Calculated properties

## CoZr$_2$ (I4/mcm)
r2SCAN+rVV10 results
formation energy: -0.16 eV per atom
observed: formation enthalpy = -79.19 kJ/mol (298 K, direct synthesis calorimetry)

## Sr2Ga2O5 (C2/m)
DFT (PBEsol) results
formation energy: -2.33 eV per atom

## CsF$_6$RbZr (P$\bar{3}$1c)
DFT (r2SCAN) results
formation energy: -3.64 eV per atom

## In$_4$Mg$_2$Sr (I4/mmm)
DFT (r2SCAN) results
formation energy: -0.29 eV per atom

## Zr2MoAu (Fm-3m)
MS-B86bl results
formation energy: -0.32 eV per atom

## LaMgP$_2$ (P2$_1$/c)
DFT (r2SCAN) results
formation energy: -1.11 eV per atom

## ordered TiS$_{1.25}$Te$_{0.75}$ (Pm)
r2SCAN+D3(BJ) results
formation energy: -1.30 eV per atom

## Ga3Al5 (Cmmm)
PET-OMAD-S (machine-learned potential) results
formation energy: 0.02 eV per atom

## Nb$_2$S$_{11}$Tl$_4$ (P$\bar{1}$)
LAK results
formation energy: -0.73 eV per atom

## F$_6$Rb$_4$Zn (R$\bar{3}$c)
DFT (r2SCAN) results
formation energy: -2.84 eV per atom

## AsGa$_4$NSb$_2$ (I$\bar{4}$2m)
MS-B86bl results
formation energy: -0.02 eV per atom

## Bi$_3$Ir$_3$O$_{14}$RhZr (C2/m)
DFT (r2SCAN) results
formation energy: -1.41 eV per atom

## Bi$_2$FeO$_6$Pb (R3), R3 site ordering, fraction of unlike pairs = 29%
hybrid DFT (HSE06) results
remark: doubtful: it includes the strain energy of another functional's geometry
formation energy: -1.13 eV per atom

## Sc3Rh4 (R-3)
DFT (r2SCAN) results
formation energy: -0.93 eV per atom

## ILiMn$_2$O$_6$ (R3)
r2SCAN+rVV10 results
formation energy: -1.51 eV per atom

## Rb2UO4 (I4/mmm)
hybrid DFT (HSE06) results
formation energy: -2.76 eV per atom
observed: formation enthalpy = -452 kcal/mol (298 K, solution-reaction calorimetry)

## F$_6$FeLi$_2$Mg (P1)
r2SCAN+U results
formation energy: -3.17 eV per atom

## Pt$_2$SbSnSr (P4/nmm)
DFT (r2SCAN) results
formation energy: -0.87 eV per atom

## LaSr (P4/nmm)
DFT (LDA) results
formation energy: 0.07 eV per atom

## BaS$_4$Zr$_2$ (Cmcm)
DFT (r2SCAN) results
formation energy: -1.99 eV per atom

## Ba$_4$Mg$_3$ (I4/mmm)
DFT (r2SCAN) results
remark: doubtful: it includes the strain energy of another functional's geometry
formation energy: 0.01 eV per atom

## ordered Cd$_{0.375}$Mg$_{0.625}$Te (R3m)
DFT (PBEsol) results
formation energy: -0.65 eV per atom

## HfMoSi (P$\bar{6}$2m)
MACE-MPA-0 (machine-learned potential) results
formation energy: -0.74 eV per atom

## Cs3RbBr4 (Cmmm)
PET-OMAD-S+D3(BJ) (machine-learned potential) results
formation energy: -2.01 eV per atom